DFT-r2SCAN run on In5PdLa in No. 123 finished: bulk modulus = 66 GPa
DFT-PBEsol run on HfAl2ZnO6 in No. 146 finished: static dielectric constant = 16
r2SCAN+rVV10 with HSE06 band edges run on GaInCuAgTe4 in No. 82, Ga vacancy defect (remark: further charges may be stable) finished: transition level above valence band (0/-2) = 0.38 eV, transition level below conduction band (0/-2) = 0.73 eV, transition level above valence band (-2/-3) = 0.66 eV, transition level below conduction band (-2/-3) = 0.44 eV
a dielectric-dependent hybrid + SOC run on PbHf0.75Ge0.25O3/BaTiO3 heterojunction, (001) orientation, at the in-plane lattice constant of KTa0.75Nb0.25O3 (remark: this method failed a lab check: barrier for electrons) finished: electron barrier from the first layer into the second = -0.439 eV
DFT-r2SCAN run on Bi2Pt6As in No. 12 finished: quadrupole coupling size (As) = 27.7 MHz, highest NQR line (As) = 14.5 MHz
DFT (LDA) run on wurtzite ZnTe in P63mc finished: volume = 27 Å³ per atom; vs measured: volume 27.59 Å³/atom (diffraction)
DFT (LDA) run on RbCrS2 in R3m, -2% biaxial strain in the (10-10) plane finished: magnetic moment = 0.8 μB per atom
r2SCAN+rVV10 with HSE06 band edges run on BaF2(111) deposited on Ag2O3(110) finished: valence offset (film less substrate) = -1.84 eV, conduction offset (film less substrate) = 5.30 eV
DFT-r2SCAN run on Sc0.5Zr0.5Ni2Sn in No. 225, configurationally random alloy finished: volume = 15 Å³ per atom
r2SCAN + SOC run on orthorhombic zinc monoarsenide, valence-band holes (remark: The undoped crystal's own electrons and holes change the coefficient by 10 μV/K or more up to 10¹⁸ per cm³ at 600 K and up to 10¹⁹ at 900 K, and the second set's often at heavier doping and lower temperature too. Those values hang on the gap, and on giving electrons and holes the same relaxation time. r2SCAN usually makes a gap too narrow. HSE06 gives these bands a gap of 0.90 eV) finished: highest power factor over relaxation time (300 K) = 5.2 ×10¹⁰ W/(m K² s), highest power factor over relaxation time (600 K) = 14 ×10¹⁰ W/(m K² s), highest power factor over relaxation time (900 K) = 25 ×10¹⁰ W/(m K² s)
DFT-PBEsol run on ScGaWO6 in P-31c finished: volume = 11 Å³ per atom
r2SCAN+rVV10 run on V2PtS6 in No. 12 finished: field gradient Vzz (V) = 4.31 ×10²¹ V/m², field gradient's asymmetry (V) = 0.60, quadrupole coupling size (V) = 5.42 MHz, highest NQR line (V) = 1.12 MHz
PBEsol + SOC run on Au2PtMg3 in No. 123 finished: electron phonon coupling lambda = 0.36, three lowest branches share of lambda = 48 %, superconducting temperature = 0.00 K, superconducting temperature anisotropic = 0.15 K, Sommerfeld coefficient with phonon enhancement = 6.0 mJ/(K² mol of formula units), states of both spins at Fermi level = 0.31 per eV per atom
r2SCAN with HSE06 band edges run on 4H-carborundum in No. 186, Ar in an interstitial position finished: unpaired electrons (charge +2) = 0.00, unpaired electrons (charge +1) = 1, unpaired electrons (charge 0) = 0.00
DFT-r2SCAN run on SrIrGaSn in R3m finished: electrons per atom (filled shells, Sn 5s) = 1.5, band centre from the Fermi level (filled shells, Sn 5s) = -7.43 eV, electrons per atom (filled shells, Sn 5p) = 2.8, band centre from the Fermi level (filled shells, Sn 5p) = -2.91 eV
DFT-r2SCAN run on TiNb3In in C2/m finished: absorption of a small sphere in water (400 to 700 nm) = 12 μm²/μm³, absorption of a small sphere in water (700 to 1350 nm) = 4.0 μm²/μm³
DFT-PBEsol run on NaH2N in No. 59 finished: volume = 9 Å³ per atom; vs measured: NaH2N (Fddd): volume 11.79 Å³/atom (diffraction)
DFT-r2SCAN run on Ca2AgAu2Zn in Ibam finished: field gradient Vzz (Zn) = 1.31 ×10²¹ V/m², field gradient's asymmetry (Zn) = 0.85, quadrupole coupling size (Zn) = 3.85 MHz, highest NQR line (Zn) = 1.04 MHz
DFT-HSE06 run on hexagonal zirconium(II) oxide in No. 189, uniaxial [1-100] strain of +0.8% finished: theoretical band gap = 0.0 eV
DFT-r2SCAN run on Nb6CP2 in No. 14 finished: reflectance (450 nm) = 54 %, reflectance (550 nm) = 55 %, reflectance (633 nm) = 56 %, reflectance (650 nm) = 57 %
r2SCAN with HSE06 band edges run on lanthanum copper oxyselenide (LaCuOSe) in No. 129, N-for-Se substitution, growth conditions most conducive to defect formation finished: formation energy with Fermi level in mid gap = 3.21 eV
r2SCAN + SOC run on La2Si3O9 in No. 176, valence-band holes finished: highest power factor over relaxation time (300 K) = 11 ×10¹⁰ W/(m K² s), highest power factor over relaxation time (600 K) = 16 ×10¹⁰ W/(m K² s), highest power factor over relaxation time (900 K) = 17 ×10¹⁰ W/(m K² s)
optB88-vdW run on Y2CI2 in No. 164 finished: hole mass (harmonic mean over directions) = 0.471 m_e
vdW-DF2 run on In4BP5 in No. 160 finished: formation energy = 0.0 eV per atom
DFT-HSE06 run on cobalt(II) orthovanadate (Co3V2O8) in No. 2 finished: volume = 12 Å³ per atom; vs measured: Co3V2O8 (Cmce): volume 11.07 Å³/atom (diffraction)
r2SCAN+rVV10 run on NpLiNaSe3 in No. 11 finished: distance to the next valence band of its spin = 0.00 eV
DFT-r2SCAN run on Sn3Mg in No. 139 finished: absorption of a small sphere in water (400 to 700 nm) = 4.6 μm²/μm³, absorption of a small sphere in water (700 to 1350 nm) = 1.6 μm²/μm³
DFT-HSE06 run on HfCuNaSe3 in No. 62 finished: theoretical least direct gap = 1.13 eV; vs measured: HfCuNaSe3 (P21/m): band gap 1.3 eV (powder, diffuse reflectance)
DFT-r2SCAN run on Sn12Au4La in No. 204 finished: magnetic moment = 0.0 μB per atom
DFT-r2SCAN run on La2Bi2Ti3O12 in Fmm2 finished: mean longitudinal polar phonon = 63 meV
DFT-r2SCAN run on K2SnCl4·H2O in No. 62 finished: energy above hull = 0.0 meV/atom, cohesive energy = 3.34 eV/atom, density = 2.60 g/cm³, formation energy with spin-orbit coupling = -1.571 eV/atom
DFT-r2SCAN run on AuZr3Hf3Sb2 in No. 189 finished: mean Bader basin volume (Hf) = 17.7 Å³, mean Bader basin volume (Zr) = 18.1 Å³, mean Bader basin volume (Au) = 27.9 Å³, mean Bader basin volume (Sb) = 30.7 Å³